Measured properties

composition & method & conventional cell volume [Å³] \\
\hline
CuI (zinc blende, F-43m, Z = 4) & experiment & 222 \\
C6H4NCl3 (P21, Z = 4, 100 K, diffraction) & experiment & 733.9 \\
LuH9C5N2O8 (C2, Z = 2, 293 K, diffraction) & experiment & 476.8 \\
TbAl3(BO3)4 (huntite, R32, hexagonal axes, Z = 3) & experiment & 543 \\